Calculated properties

CaAg5P [P4/nmm] was studied in r2SCAN, where its bulk resistivity at room temperature equals 9.8 uOhm cm.
B2 RuSi was studied in PBEsol, where its bulk resistivity at room temperature equals 4.4 uOhm cm.
TiP [P63/mmc] was studied in PBEsol, where its bulk resistivity at room temperature equals 23.4 uOhm cm.
NbSiAs [#129] was studied in PBEsol (remark: doubtful: the k-mesh, or the interpolation on it, may be too coarse), where its bulk resistivity at room temperature equals 39.0 uOhm cm. Measurements on NbSiAs (P4/nmm) find a resistivity of 410 μΩ cm (300 K).
beta-Sn [I41/amd] (+1% biaxial strain in the (001) plane) was studied in PBEsol, where its bulk resistivity at room temperature equals 10.0 uOhm cm. When unstrained Sn (I41/amd) is measured, the resistivity is 11.4 μΩ cm (293 K).
hcp Zr was studied in PBEsol, where its bulk resistivity at room temperature equals 50.6 uOhm cm. In experiments on it, the resistivity is 41.7 μΩ cm (hcp, 298 K).
Within PBEsol, Pt2CuAu [#166] is found to have a bulk resistivity at room temperature of 3.8 uOhm cm.
LiAl2B4 [#71] was studied in r2SCAN, where its bulk resistivity at room temperature equals 3.8 uOhm cm.
Within r2SCAN, inverse perovskite Sc3AlN is found to have a bulk resistivity at room temperature of 22.9 uOhm cm. Experimentally, Sc3AlN (Pm-3m) has a resistivity of 41.2 μΩ cm (single crystal, film, 295 K).
Mo3Ag [#221] was studied in PBEsol, where its bulk resistivity at room temperature equals 12.0 uOhm cm.
Within r2SCAN, AlB2-type ScB2 [P6/mmm] (-0.8% biaxial strain in the (10-10) plane) is found to have a bulk resistivity at room temperature of 8.3 uOhm cm. Measurements on unstrained ScB2 (P6/mmm) find a resistivity of 55 μΩ cm (293 K, approximate, read from a figure).
fluorite-type AuIn2 (at a pressure of 4 GPa) was studied in r2SCAN, where its bulk resistivity at room temperature equals 6.1 uOhm cm. In the lab, AuIn2 (Fm-3m) at ambient pressure shows a resistivity of 6.3 μΩ cm (273 K).